Q: What does DFT (r2SCAN) give for Nb$_{3}$Cr$_{3}$N (Fd$\bar{3}$m, no. 227)?
A: The enthalpy of formation is -0.34 eV per atom.

Q: What does r²SCAN+rVV10 give for CoTa2S6 (P21/m)?
A: The enthalpy of formation is -0.98 eV per atom.

Task: estimate the r²SCAN+rVV10 result for Bi2S (P2/m).
Answer: enthalpy of formation -0.20 eV per atom

Q: What does r²SCAN+rVV10 give for Fr$_{2}$Mg$_{2}$S$_{3}$ (C2/m, no. 12)?
A: The enthalpy of formation is -1.54 eV per atom.

Task: estimate the MACE-MPA-0 (machine-learned potential) result for Pb$_{7}$Se$_{3}$Te$_{4}$ (R$\bar{3}$m, no. 166) (R$\bar{3}$m-ordered, unlike-pair fraction 43%).
Answer: enthalpy of formation -0.49 eV per atom

Q: What does DFT (r2SCAN) give for tetragonal BaTiO$_{3}$?
A: The enthalpy of formation is -3.42 eV per atom.
In experiments on BaTiO3 (P4mm), the formation enthalpy is -1660 kJ/mol (298 K, Barin's thermochemical tables).

Task: estimate the r²SCAN+U result for ordered Ba$_{0.5}$Sr$_{0.5}$Cu$_{2}$V$_{2}$O$_{8}$ (I$\bar{4}$2d, no. 122).
Answer: enthalpy of formation -2.13 eV per atom

Task: estimate the r²SCAN+rVV10 result for NaI·2H$_{2}$O (P$\bar{1}$, no. 2).
Answer: enthalpy of formation -1.18 eV per atom
As measured, it has a formation enthalpy of -883.2 kJ/mol for NaI(H2O)2 (298 K).

Q: What does DFT (LDA) give for Zr$_{2}$Cu$_{3}$AgSn$_{4}$ (C222, no. 21) (remark: doubtful: it includes the strain energy of another functional's geometry)?
A: The enthalpy of formation is -0.05 eV per atom.

Task: estimate the r²SCAN+rVV10 result for C$_{12}$H$_{9}$Cl$_{4}$N$_{2}$O$_{2}$ (P$\bar{1}$, no. 2).
Answer: enthalpy of formation -0.19 eV per atom

Q: What does r²SCAN+rVV10 give for CuS$_{2}$F (C222$_{1}$, no. 20)?
A: The enthalpy of formation is -0.74 eV per atom.

Q: What does DFT (r2SCAN) give for the random-alloy phase of LaSc$_{0.75}$Pd$_{0.25}$O$_{3}$ (Pnma, no. 62)?
A: The enthalpy of formation is -3.40 eV per atom.